At the DFT (r2SCAN) level, TiCuS<sub>3</sub> in No. 62 shows a colour CIELAB (L*) of 68, a colour CIELAB (a*) of -4, a colour CIELAB (b*) of -2 and a colour CIELAB (C*) of 4.
According to DFT (r2SCAN), TaBaH<sub>7</sub> in No. 4 has a mean Bader charge (Ba) of 1.53 e, a mean Bader charge (Ta) of 2.03 e and a mean Bader charge (H) of -0.51 e.
According to r²SCAN shifted to the HSE06 gap + SOC, TlBiCl4 in C2/c has a refractive index at 589 nm (at 10° from c) of 2.10, a refractive index at 589 nm (at 25° from a) of 2.17 and a refractive index at 589 nm (along b) of 2.24.
At the r²SCAN+rVV10 level, Sr4Rh in Cmce shows a resistivity times mean free path along worst axis of 33.2 ×10⁻¹⁶ Ω m².
According to DFT (r2SCAN), Ga<sub>9</sub>In<sub>2</sub>Ag in No. 123 has a reflectance (450 nm) of 87 %, a reflectance (550 nm) of 88 %, a reflectance (633 nm) of 88 % and a reflectance (650 nm) of 88 %.
According to DFT (r2SCAN), PtNi in No. 129 has a site moments (Ni) of 0.89 μB and a site moments (Pt) of 0.23 μB. Experimentally, Ni0.5Pt0.5 (alloy, Fm-3m) has an ordered moment of 0.28 μB (for Ni, magnetic diffuse neutron scattering) and an ordered moment of 0.17 μB (for Pt, magnetic diffuse neutron scattering).
At the DFT (r2SCAN) level, RbKAlF5 in Pmmm (remark: without LO-TO splitting) shows a highest zone-center phonon of 636 cm⁻¹.
At the PET-MAD-S 1.6 (machine-learned potential) level, tetrarooseveltite (bismuth orthoarsenate) shows a lowest optical phonon at the zone centre (negative if imaginary) of 78.67 cm⁻¹.
According to DFT (r2SCAN), Ru<sub>3</sub>Sc<sub>3</sub>GeSi<sub>2</sub> in No. 189 has a volume of 15.7 Å³ per atom.
At the DFT (r2SCAN) level, the a-HfO<sub>2</sub>–AlTi interface (remark: a learned potential made the glass; this method failed a lab check: effective work function on HfO₂) shows an effective work function of 3.60 eV.
According to r²SCAN+rVV10, a configurationally random alloy of W<sub>0.95</sub>Zr<sub>0.05</sub>S<sub>2</sub> in No. 160 has a mean nearest neighbour distances (W–S) of 2.41 Å and a mean nearest neighbour distances (Zr–S) of 2.52 Å.
At the DFT (r2SCAN) level, GaIn<sub>3</sub>Ti<sub>4</sub> in No. 123 shows a formation energy of -0.32 eV per atom.
According to r²SCAN+rVV10 with HSE06 band edges, Cm ScAl<sub>3</sub>N<sub>4</sub> (010) [wurtzite (11-20)] with a Pm-3m KZnF<sub>3</sub> (110) overlayer has a valence offset (film less substrate) of -2.27 eV and a conduction offset (film less substrate) of -0.933 eV.
At the DFT (LDA) level, CaB2GeO6 in R-3 shows a volume of 9.7 Å³ per atom.
At the hybrid DFT (HSE06) level, Eu on Ti's site in amorphous TiO2 (remark: this method missed its lab check; a learned potential made the glass) shows a standard deviation over sites of the vertical level above valence band (charge 0 to -1) of 0.23 eV and a standard deviation over sites of the vertical level above valence band (charge -2 to -1) of 0.52 eV.
At the r²SCAN with HSE06 band edges level, Si on Sn's site in Zn2SnSiN4 in Pmn21 (in equilibrium with the phases into which the crystal would decompose) shows a formation energy with Fermi level at valence band top (charge 0) of 0.90 eV.
At the DFT (r2SCAN) level, Er2O2S in P-3m1 (remark: 4f levels left out) shows a gap slope with pressure of 17.1 meV/GPa, a calculated gap slope with log volume of -2.34 eV, a calculated least direct gap slope with log volume of -3.42 eV and a hydrostatic bulk modulus of 137 GPa.
According to hybrid DFT (HSE06), AuMn<sub>2</sub>C(11-20) in No. 166 (film thickness 5.8 Å) has a magnetic moment of 1.72 μB per atom.
At the HSEsol level, Bi<sub>2</sub>Zr<sub>3</sub>P in No. 63 shows a calculated band gap of 0.00 eV.
At the DFT (r2SCAN) level, Ru<sub>2</sub>O<sub>5</sub> in No. 12 (remark: without LO-TO splitting) shows a highest zone-center phonon of 812 cm⁻¹.
At the hybrid DFT (HSE06) level, fluorite-type mercury difluoride shows a calculated least direct gap of 2.90 eV.
According to r²SCAN+rVV10, C<sub>15</sub>H<sub>17</sub>N<sub>3</sub>O<sub>2</sub> in No. 2 has a formation energy of -0.14 eV per atom.
At the hybrid DFT (HSE06) level, Fe<sub>2</sub>MgSr<sub>4</sub>O<sub>6</sub>S<sub>2</sub> in No. 115 shows a calculated least direct gap of 3.72 eV.
At the DFT (r2SCAN) level, Al<sub>5</sub>Y<sub>3</sub> in No. 63 shows a bulk modulus of 71 GPa.